compound, symmetry, case, experimental value, theory, result
Cs2MnF5, Cmc21, -, -, r²SCAN+U+rVV10, density 4.12 g/cm³; energy above competing phases 27 meV/atom
Cl4IRb, C2/c, -, -, DD-RSH-CAM with spin-orbit coupling, calculated excess of the least direct gap over the band gap by DD-RSH-CAM 0.03 eV
C2N2PbS2, C2/c, -, -, hybrid DFT (HSE06), calculated band gap 3.47 eV
NbTaMo2, Fm-3m, on the lattice of NbWMo2, -, DFT-PBEsol, "density of states within about 0.2 eV of the Fermi level 0.565 states/eV per atom; Drude plasma energy (mean over directions) 8.514 eV; resistivity times mean free path, ρλ (mean over directions) 6.275 10⁻¹⁶ Ω m²"
Al2Li3O12P3, C2, -, -, DFT (r2SCAN), density 2.45 g/cm³; energy above competing phases 56 meV/atom; cohesive energy 5.50 eV/atom
rock-salt BrNa, Fm-3m, -, "volume 26.65 Å³/atom (305 K, diffraction)", r²SCAN+D3(BJ), volume 25.6 Å³/atom
Mg6Bi3Sb, Cm, -, -, DFT-PBEsol, mean distance from Sb to its 7 nearest neighbours 2.971 Å; mean distance from Bi to its 7 nearest neighbours 3.012 Å
As, I4/mmm, -, "As (R-3m): volume 21.30 Å³/atom (4 K, diffraction)", DFT-PBE, volume 22.3 Å³/atom
Al2Ru3Ti, P4/mmm, -, -, DFT (r2SCAN), "density of states within about 0.2 eV of the Fermi level 0.624 states/eV per atom; Drude plasma energy (mean over directions) 6.103 eV; Drude plasma energy (in the basal plane) 6.284 eV; Drude plasma energy (along c) 5.723 eV; resistivity times mean free path, ρλ (mean over directions) 7.908 10⁻¹⁶ Ω m²; resistivity times mean free path, ρλ (in the basal plane) 7.661 10⁻¹⁶ Ω m²"
Cl2Pb4Se3, P-3m1, -, -, r²SCAN+rVV10, volume 29.5 Å³/atom
CoF6LiPd, R3, -, -, r²SCAN+U, largest atomic moment 3.06 μB; magnetisation 0.21 T
CrO5Ti2, C2/c, -, -, DFT (r2SCAN), formation energy -3.00 eV/atom